Simulation summary

- CaNiPt3B (Cmmm): r2SCAN ΔHf -0.64 eV atom⁻¹
- Li8Hg3 (R-3m): r2SCAN ΔHf -0.29 eV atom⁻¹
- Zr6CoZn2 (P-62m): r2SCAN ΔHf -0.19 eV atom⁻¹
- Nb5Sn3C (P63/mcm): MS0 (remark: doubtful: it includes the strain energy of another functional's geometry) ΔHf -0.32 eV atom⁻¹
- FeSc4Br5 (P42/nnm): r²SCAN+rVV10 ΔHf -1.41 eV atom⁻¹
- Na2FeReO6 (R-3): r²SCAN+U ΔHf -1.91 eV atom⁻¹
- KAu3S2 (P-3m1): r²SCAN+rVV10 ΔHf -0.43 eV atom⁻¹
- Sc4Ni2C5 (Pmm2): r2SCAN ΔHf -0.54 eV atom⁻¹
- Li3ScO3 (R-3): r²SCAN+rVV10 ΔHf -2.69 eV atom⁻¹
- MoSnS2Te2 (C2): TM (remark: doubtful: it includes the strain energy of another functional's geometry) ΔHf -0.12 eV atom⁻¹
- enargite-type Cu3PS4: r2SCAN ΔHf -0.37 eV atom⁻¹
- CdAu2F8 (P4/mcc): r2SCAN ΔHf -1.58 eV atom⁻¹
- MgAu2GeS4 (P-42c): r2SCAN ΔHf -0.55 eV atom⁻¹
- Al2B2PAs3 (Cm): PBEsol ΔHf -0.07 eV atom⁻¹
- TaAl2 (Pnma): r2SCAN ΔHf -0.32 eV atom⁻¹
- Cs2AuSb (Cmcm): PBEsol+D3(BJ) (remark: doubtful: it includes the strain energy of another functional's geometry) ΔHf -0.45 eV atom⁻¹
- B2 InP: RPA@r²SCAN ΔHf 0.35 eV atom⁻¹; vs lab value: InP (F-43m): formation enthalpy = -75 kJ/mol (298 K, thermochemical tables)
- CaMgSi (Pnma): HSE06 ΔHf -0.47 eV atom⁻¹
- Sr5Ge3F (I4/mcm): r2SCAN ΔHf -1.27 eV atom⁻¹
- L21 Pd2ZrSn: PBE0 ΔHf -0.93 eV atom⁻¹
- Mg4Rh8AlSi3 (Pm-3m): MS-B86bl (remark: doubtful: it includes the strain energy of another functional's geometry) ΔHf -0.82 eV atom⁻¹
- RbPb26Se26F (R3m): HSEsol ΔHf -0.66 eV atom⁻¹
- Y7SbAs5 (Cmcm): r²SCAN+rVV10 ΔHf -1.63 eV atom⁻¹
- VAsO5 (P212121): r²SCAN+U ΔHf -1.74 eV atom⁻¹